Within DFT (r2SCAN), Sr2PtP2 (C2/m) is found to have an elastic constant C11 of 115 GPa, an elastic constant C12 of 34.6 GPa, an elastic constant C13 of 50.5 GPa, an elastic constant C22 of 154 GPa, an elastic constant C23 of 38.9 GPa and an elastic constant C33 of 106 GPa.
P3Sr (#12) was studied in r²SCAN+SOC (remark: The undoped crystal's own electrons and holes change the coefficient by 10 μV/K or more up to 10¹⁸ per cm³ at 600 K and up to 10¹⁹ at 900 K, and the second set's often at heavier doping and lower temperature too. Those values, of which some even have their sign reversed, hang on the gap, and on giving electrons and holes the same relaxation time. r2SCAN usually makes a gap too narrow. HSE06 gives these bands a gap of 0.96 eV), where its Seebeck coefficient α without doping (third most conductive axis, T = 300 K) equals -881 uV/K, its Seebeck coefficient α without doping (third most conductive axis, T = 600 K) equals -606 uV/K and its Seebeck coefficient α without doping (third most conductive axis, T = 900 K) equals -386 uV/K.
Within HSE06+SOC, conduction-band electrons in Ba7Cl2F12 (#174) is found to have a S at carrier concentration 1e+18 cm⁻³ and T = 900 K of -577 uV/K, a S at carrier concentration 1e+19 cm⁻³ and T = 900 K of -380 uV/K, a S at carrier concentration 1e+20 cm⁻³ and T = 900 K of -190 uV/K and a S at carrier concentration 1e+21 cm⁻³ and T = 900 K of -48 uV/K.
Within DFT (r2SCAN), beta′-MoO3 (P21/c) (+2% biaxial strain in the (001) plane) is found to have a cell volume per atom of 13.9 Å3/atom. As measured, unstrained MoO3 (P21/c) has a volume of 13.18 Å³/atom (diffraction).
alpha-GeTe (R3m) (+0.75% shear strain between [0001] and [1-100]) was studied in HISS+SOC, where its minimum optical phonon frequency ω_min at the Γ point (imaginary modes negative) equals 121.4 cm-1.
Within DFT (r2SCAN), Sr4CaYCu4Ga2O14 (C2) is found to have an orbital-resolved DOS at EF for Sr 4d (eV⁻¹ per Sr atom) of 0.004, an orbital-resolved DOS at EF for Ca 3d (eV⁻¹ per Ca atom) of 0.005, an orbital-resolved DOS at EF for Y 4d (eV⁻¹ per Y atom) of 0.007, an orbital-resolved DOS at EF for Cu 3d (eV⁻¹ per Cu atom) of 0.34, an orbital-resolved DOS at EF for Ga 4s (eV⁻¹ per Ga atom) of 0.001 and an orbital-resolved DOS at EF for Ga 4p (eV⁻¹ per Ga atom) of 0.002.
Within AM05, ruthenium sesquisilicide (#194) is found to have a heat of formation of -0.34 eV atom⁻¹.
Within r²SCAN+rVV10, P63/mmc Hf(0001) on Aea2 Si2CN4(100) (remark: this method failed a lab check: work of separation) is found to have a work of separation W_sep of 2.45 J m-2.
Gd2V2O7 (Fd-3m) was studied in hybrid DFT (HSE06), where its calculated band-gap energy equals 1.95 eV.
The (100) surface of TlBi2Cl7 (P-1) (ending in Cl over Tl and Cl) was studied in r²SCAN+rVV10, where its vertical relaxation of surface chlorine (negative towards the centre of the slab) equals 0.07 angstrom.
Within DFT (r2SCAN), neutral antisite Al on the Co sublattice (AlCo) in Al2Co (#123) (24-atom cell, Al-rich growth conditions) is found to have an E_f of 1.30 eV.
Within DFT (r2SCAN), FrNaS (#63) is found to have a cell volume per atom of 37.1 Å3/atom.
Within DFT (r2SCAN), Hf4In3Zr4 (#71) is found to have a L* of 77, a CIELAB a* of 2, a CIELAB yellow-blue coordinate b* of 3 and a C* of 4.
Within HSE06+SOC, valence-band holes in magnesium dimolybdate (#4) (remark: The holes are so heavy that they may hop rather than move in bands, which the calculation assumes) is found to have a peak relaxation-time-normalized power factor at 300 K of 3.1 ×10¹⁰ W/(m K² s), a peak relaxation-time-normalized power factor at 600 K of 2.5 ×10¹⁰ W/(m K² s) and a peak relaxation-time-normalized power factor at 900 K of 2.4 ×10¹⁰ W/(m K² s).
GST124 (#55) was studied in HSE06+SOC, where its carrier concentration n = p in the undoped material at 300 K equals 1.6e+16 per cm³, its carrier concentration n = p in the undoped material at 600 K equals 1.9e+18 per cm³ and its carrier concentration n = p in the undoped material at 900 K equals 1.3e+19 per cm³.
Within r²SCAN+rVV10, P42/mnm TaO2(100) on Pca21 ZrO2(210) (remark: this method failed a lab check: work of separation) is found to have a work of separation W_sep of 1.87 J m-2.
A substitutionally disordered alloy of AgIn(Te1−xSx)2 (x = 0.25) (#122) was studied in r²SCAN+rVV10, where its average Ag–Te nearest-neighbor distance equals 2.78 angstrom, its average Ag–S nearest-neighbor distance equals 2.55 angstrom, its average In–Te nearest-neighbor distance equals 2.79 angstrom and its average In–S nearest-neighbor distance equals 2.52 angstrom.
Within optPBE-vdW, Al5Pd2Pt (#139) is found to have a heat of formation of -0.64 eV atom⁻¹.
Within DFT (r2SCAN), Ga4N4OZn (#160) is found to have a heat of formation of -0.84 eV atom⁻¹.
AgAuCaSc (#216) was studied in DFT (r2SCAN), where its plasma frequency ωp equals 5.67 eV, its vF,rms equals 5.98 ×10⁵ m/s and its product of electrical resistivity ρ and carrier mean free path λ equals 9.68 ×10⁻¹⁶ Ω m².
Within hybrid DFT (HSE06), AgCl8Cs3Mg2 (#164) is found to have a calculated smallest direct gap of 5.23 eV and a calculated electronic band gap Eg with SOC included of 5.17 eV.
Within r²SCAN+rVV10, the Mössbauer signal from 121Sb nuclei in Ga4GeSb2Se (#121) is found to have a Sb isomer shift relative to InSb of 0.88 mm/s, an antimony nuclear quadrupole coupling e²Qq of -1.44 mm/s, a zz component of the Sb electric-field-gradient tensor in its principal axis system of 3.30 ×10²¹ V/m² and an EFG asymmetry parameter η at the Sb site of 0.00.
Within DFT (r2SCAN), B2O5Pb2 (#1) is found to have a band gap pressure coefficient of -40.8 meV/GPa, a calculated band gap volume deformation potential of 1.95 eV, a calculated dE_g^dir/d ln V of 1.75 eV and a bulk modulus of 47.8 GPa.
chalcopyrite AgTe2Tl was studied in PET-MAD-S 1.6 (machine-learned potential), where its heat of formation equals -0.18 eV atom⁻¹. When AgTe2Tl (I-4m2) is measured, the formation enthalpy is -62.1 kJ/mol, or -0.1609 eV/atom (298 K, EMF).
Within hybrid DFT (HSE06), La2S5U (#62) is found to have a calculated smallest direct gap of 1.63 eV.
Ga2NbV2 (#127) was studied in DFT (r2SCAN), where its total magnetic moment per atom equals 0.00 μB/atom.
Within DFT (r2SCAN), PtRhV2 (#123) is found to have a zz component of the V electric-field-gradient tensor in its principal axis system of 2.59 ×10²¹ V/m², an EFG asymmetry parameter η at the V site of 0.14, a magnitude of CQ(V) of 3.26 MHz, a highest zero-field quadrupole resonance frequency of the V nuclei of 0.698 MHz, a zz component of the Rh electric-field-gradient tensor in its principal axis system of 3.25 ×10²¹ V/m² and an EFG asymmetry parameter η at the Rh site of 0.00.
Al7C3N3 (#186) was studied in DFT (r2SCAN) (remark: without LO-TO splitting), where its ω_max(Γ) equals 862 cm-1.
Within hybrid DFT (HSE06), C3H4KN7O (#4) is found to have a calculated energy band gap of an isolated layer of 5.20 eV.
Within DFT (r2SCAN), Al6Hf2Sc (#191) is found to have a worst-axis ρ0λ of 34.4 ×10⁻¹⁶ Ω m².
A (001) slab of GeMnSc (#139) (film thickness 13.4 Å) was studied in mBEEF, where its electronic DOS in a window of about ±0.2 eV centered on the Fermi energy equals 0.741 states/eV per atom, its spin polarization around the Fermi energy equals -52.71 % and its highest spin moment of any atom equals 2.263 Bohr magnetons.
Within DFT (r2SCAN), Pd3Te2 (#155) is found to have a L* of 81, a CIELAB a* of -6, a CIELAB yellow-blue coordinate b* of 8 and a C* of 10.